When Bi on the Ti site (Bi<sub>Ti</sub>) in a sheet of TiS<sub>2</sub> (titanium disulfide) (1-in-12 replacement) is calculated with TASK, the theoretical max. energy gap near E<sub>F</sub> is 0.679 eV and the theoretical energy separation between the highest filled and lowest empty states is 0.000 eV.

When Na2LaAtO6 (space group R-3) is calculated with r2SCAN + SOC, the valence-band spin splitting is 0.00 meV, the VB spin-splitting coefficient α is 0.00 eV Å, the conduction-band spin splitting Δ<sub>c</sub> is 0.00 meV and the SOC-induced spin-splitting parameter α (conduction band) is 0.00 eV Å.

When Sc<sub>2</sub>IrNi<sub>2</sub>Pt (space group C2/c) ([001]–[010] shear strain: +2.25%) is calculated with r²SCAN, the average nearest-neighbor distance ⟨d<sub>NN</sub>⟩ is 2.580 angstrom, the shortest Ni–neighbor distance in the first coordination shell is 2.366 angstrom and the longest Ni–neighbour distance in the first coordination sphere is 3.058 angstrom.

We ran r2SCAN+rVV10 on the monoclinic molybdenum ditelluride (001)/zirconium silicate (100) interface and found that its shortest nearest-neighbour distance across the interface is 3.08 angstrom and its potential step due to the interface dipole is -0.01 eV.

When glassy Sb<sub>34</sub>Te<sub>34</sub>Se<sub>32</sub> is calculated with r2SCAN with HSE06's shift (remark: a learned potential made the glass), the n (λ = 1550 nm) is 4.371.

When ZnNi<sub>2</sub>O<sub>4</sub> (space group I4<sub>1</sub>/a) is calculated with r2SCAN with the gap of HSE06, with independent particles, the k (film, λ = 248 nm) is 1.42 and the film refractive index at 248 nm is 2.33.

We ran GGA-PBEsol on ZrGeC<sub>2</sub> (space group P3m1) and found that its directional harmonic mean hole mass ⟨1/m<sub>h</sub>*⟩⁻¹ is 0.738 mₑ, its polycrystalline shear modulus in the Voigt-Reuss-Hill approximation is 54.26 GPa, its VRH Young's modulus is 145.2 GPa, its elastic constant C<sub>11</sub> is 252.2 GPa and its elastic constant C<sub>12</sub> is 88.69 GPa.

When alumina with an Au<sub>3</sub>Pt overlayer is calculated with r²SCAN (remark: a learned potential made the glass; this method failed a lab check: effective work function on HfO₂), the EWF is 5.196 eV.

We ran r2SCAN and r2SCAN+rVV10 on LaY<sub>2</sub>ScSe<sub>6</sub> (space group R3) and found that its ω<sub>LO</sub>,max is 268 cm⁻¹.

We ran r2SCAN with HSE06 band edges on Be on B's site in K2Zr(BO3)2 (space group R-3m) (in the growth that favours it most) (remark: further charges may be stable) and found that its energy of defect formation with the Fermi level at the gap centre is -0.24 eV.

When gamma-calcium sulfate (space group P6<sub>2</sub>22) is calculated with r2SCAN+rVV10, the density is 2.59 g/cm3, the energy relative to the most stable decomposition products is 26 meV atom⁻¹ and the cohesive energy (E<sub>coh</sub>) is 5.20 eV per atom. Experiment gives it a density of 2.61 g/cm³ (soluble anhydrite, 298 K). Experiment gives CaSO4 (Cmcm) a cohesive energy of 2887.8 kJ/mol (298.15 K, enthalpy of atomisation at 298 K).

When a neutral Ti-on-Sb antisite defect (Ti<sub>Sb</sub>) (next to 10 Ti) in Ti<sub>10</sub>PtSb<sub>5</sub> (space group I422) (32-atom supercell, referenced to the pure elements) is calculated with OFR2 (remark: doubtful: it includes the strain energy of another functional's geometry), the defect formation energy is 2.12 eV.

We ran r2SCAN+U on the (10-1) surface of CoB2S4O16 (space group P21/c) (ending in O (out of 3 O) over O, S, half a plane of O, O, S, BO, 2 O (out of 3 O) and Co) and found that its energy of occupied surface states above the valence band maximum is 1.09 eV and its azimuthally averaged tensile surface stress is 0.1 N/m.

When C<sub>21</sub>H<sub>16</sub>NOP (space group P-1) is calculated with r2SCAN+rVV10 shifted to the HSE06 gap, the direct-transition absorption onset at α = 1 × 10⁴ cm⁻¹ is 3.40 eV, the theoretical absorption onset energy minus bandgap is 0.03 eV, the direct-transition absorption onset at α = 10 × 10⁴ cm⁻¹ is 3.56 eV, the direct absorption coefficient at 589 nm is 0.00 per μm and the theoretical maximum power conversion efficiency of a 0.5 μm thick solar cell from direct absorption is 1.6 %.

We ran r²SCAN on Ru<sub>2</sub>Ga<sub>2</sub>Ge (space group P-3m1) (lattice parameters set to Co<sub>2</sub>Ga<sub>2</sub>Ge values) and found that its near-Fermi-level density of states (DOS, window half-width ≈ 0.2 eV) is 0.387 states/eV per atom.

We ran GGA-PBEsol on HfAu<sub>5</sub>Al (space group P4/mmm) and found that its mean atomic volume is 17.9 Å^3/atom.

We ran r²SCAN on Pd2CuIn3 (space group P4/mmm) and found that its electric field gradient (EFG) V<sub>zz</sub> at palladium nuclei is -0.69 ×10²¹ V/m², its η of the EFG at Pd is 0.00, its Pd quadrupolar coupling magnitude is 11.1 MHz, its highest NQR transition frequency for Pd is 3.32 MHz, its electric field gradient (EFG) V<sub>zz</sub> at copper nuclei is -1.37 ×10²¹ V/m² and its η of the EFG at Cu is 0.00.

We ran r²SCAN on GdHSe (space group P-6m2) and found that its average spin moment per Gd atom including induced moments is 7 μB.

When HfSb<sub>5</sub>Se<sub>12</sub> (space group P-1) is calculated with r2SCAN+rVV10, the density is 5.63 g/cm3, the energy relative to the most stable decomposition products is 84 meV atom⁻¹ and the cohesive energy (E<sub>coh</sub>) is 3.33 eV per atom.

When mobile electrons in Cu<sub>2</sub>Al<sub>2</sub>TeS<sub>3</sub> (space group C2) is calculated with r2SCAN + SOC, the peak τ-scaled power factor σS²/τ at room temperature under the constraint abs(S) ≥ 100 μV K⁻¹ is 2.1 ×10¹⁰ W/(m K² s), the peak τ-scaled power factor σS²/τ at 600 K under the constraint abs(S) ≥ 100 μV K⁻¹ is 7.2 ×10¹⁰ W/(m K² s) and the peak τ-scaled power factor σS²/τ at 900 K under the constraint abs(S) ≥ 100 μV K⁻¹ is 20 ×10¹⁰ W/(m K² s).

When Tl2Np2HfS6 (space group C2/m) is calculated with r2SCAN+rVV10 shifted to the HSE06 gap, the RI (long-wavelength limit) is 2.70, the electronic dielectric constant is 7.30, the 589 nm refractive index is 3.61, the long-wavelength Δn is 0.331, the Δn(589 nm) is 1.458 and the direct-transition absorption onset at α = 1 × 10⁴ cm⁻¹ is 1.99 eV.

When InSiS<sub>3</sub> (space group P-31m) is calculated with r2SCAN+rVV10, the interlayer sliding barrier is 1.21 meV/Å².

We ran r2SCAN+U+rVV10 on rhombohedral CrCl3 (space group R-3) and found that its electric field gradient (EFG) V<sub>zz</sub> at chromium nuclei is 0.27 ×10²¹ V/m², its η of the EFG at Cr is 0.00, its Cr quadrupolar coupling magnitude is 0.980 MHz, its highest NQR transition frequency for Cr is 0.490 MHz, its electric field gradient (EFG) V<sub>zz</sub> at chlorine nuclei is -13.1 ×10²¹ V/m² and its η of the EFG at Cl is 0.35.

We ran r2SCAN+rVV10 on Ag<sub>2</sub>PbMgCl<sub>6</sub> (space group R3) and found that its formation energy relative to the convex hull is 50 meV atom⁻¹, its cohesive energy (E<sub>coh</sub>) is 3.24 eV per atom, its density is 4.48 g/cm3 and its DFT+SOC formation energy is -1.294 eV per atom.

We ran HSE06 + SOC on TaMoN (space group P4/nmm) and found that its intrinsic σ/τ along the a axis at room temperature is 980 ×10¹⁸ per Ω m s, its intrinsic σ/τ along the a axis at 600 K is 960 ×10¹⁸ per Ω m s, its intrinsic σ/τ along the a axis at 900 K is 940 ×10¹⁸ per Ω m s, its conductivity-to-relaxation-time ratio (undoped, c direction, 300 K) is 83 ×10¹⁸ per Ω m s, its conductivity-to-relaxation-time ratio (undoped, c direction, 600 K) is 83 ×10¹⁸ per Ω m s and its conductivity-to-relaxation-time ratio (undoped, c direction, 900 K) is 85 ×10¹⁸ per Ω m s.

We ran GGA-PBEsol on Ta<sub>3</sub>VC<sub>4</sub> (space group Pm-3m) and found that its mean atomic volume is 10.5 Å^3/atom.

When C<sub>2</sub>H<sub>8</sub>BiGeNS<sub>4</sub> (space group P2<sub>1</sub>) is calculated with r2SCAN shifted to the HSE06 gap + SOC, the RI (long-wavelength limit) is 2.37, the electronic dielectric constant is 5.60, the 589 nm refractive index is 2.61, the long-wavelength Δn is 0.096, the Δn(589 nm) is 0.178 and the direct-transition absorption onset at α = 1 × 10⁴ cm⁻¹ is 2.53 eV.

We ran r²SCAN on Ta<sub>5</sub>Al (space group Cmmm) and found that its formation energy is -0.09 eV per atom.

We ran r2SCAN+rVV10 on LiI (space group Fm-3m) and found that its B/G is 1.49, its v<sub>l</sub> is 3.20 km s⁻¹, its S-wave velocity V<sub>S</sub> is 1.91 km s⁻¹, its average acoustic velocity is 2.11 km s⁻¹, its T<sub>Debye</sub> is 211 K and its minimum lattice thermal conductivity is 0.44 W/m-K. When it is measured, the longitudinal speed of sound is 2.85 km/s (298 K), the transverse speed of sound is 1.608 km/s (isotropic speed) and the Debye temperature is 178 K (rocksalt, from elastic constants, low-temperature limit).

When Fe<sub>3</sub>Te<sub>4</sub> (space group R-3) is calculated with r²SCAN, the Fermi-level density of states is 0.42 per eV per atom.

We ran PBEsol+SOC on SrPtAs (space group P-6m2) and found that its mean atomic volume is 23.1 Å^3/atom.

We ran r2SCAN+U on MnGaIrO<sub>6</sub> (space group C2/c) (T = 300 K) and found that its ω at 50% κ<sub>ph</sub> accumulation (100 nm grains) is 89 cm⁻¹ and its ω at 90% κ<sub>ph</sub> accumulation (100 nm grains) is 240 cm⁻¹.